When SmEr₃S₆ [P2₁/m] is calculated with r2SCAN, the volume is 22.9 Å³ per atom.

When FrAg₂CuTe₂ [C2/m] is calculated with r2SCAN (remark: doubtful: it relaxed to a cell whose proportions differ from the given one's by over 8%), the volume is 38.9 Å³ per atom.

We ran PBEsol on Ca2Ni3CuSiGe [P3m1] and found that its volume is 17.0 Å³ per atom.

When NiIrGa₃ [P3m1] is calculated with r2SCAN+rVV10, the volume is 14.7 Å³ per atom.

We ran r2SCAN on NiTeSe₂ [P1] and found that its volume is 22.6 Å³ per atom.

When K₃Pm₂TmSe₆ [C2/m] is calculated with r2SCAN+rVV10, the volume is 29.2 Å³ per atom.

We ran r2SCAN on Sr2Mg3GaSn4 [P-4m2] and found that its volume is 27.6 Å³ per atom.

We ran r2SCAN on LaCu₃Al₄O₁₂ [Im3̄] and found that its volume is 9.2 Å³ per atom.

When TiO2 (P42/mnm) is measured, the volume is 10.39 Å³/atom (300 K, diffraction). We ran r2SCAN on TiO₂ [C2/m] and found that its volume is 12.5 Å³ per atom.

We ran HSE06+D3 on Cu₂ZnIn₂S₅ [C222] and found that its volume is 20.4 Å³ per atom.

We ran r2SCAN on NaLaAl₄Si₄ [P4/mmm] and found that its volume is 19.2 Å³ per atom.

When Y₂Ni₉In [Cmmm] is calculated with r2SCAN, the volume is 14.2 Å³ per atom.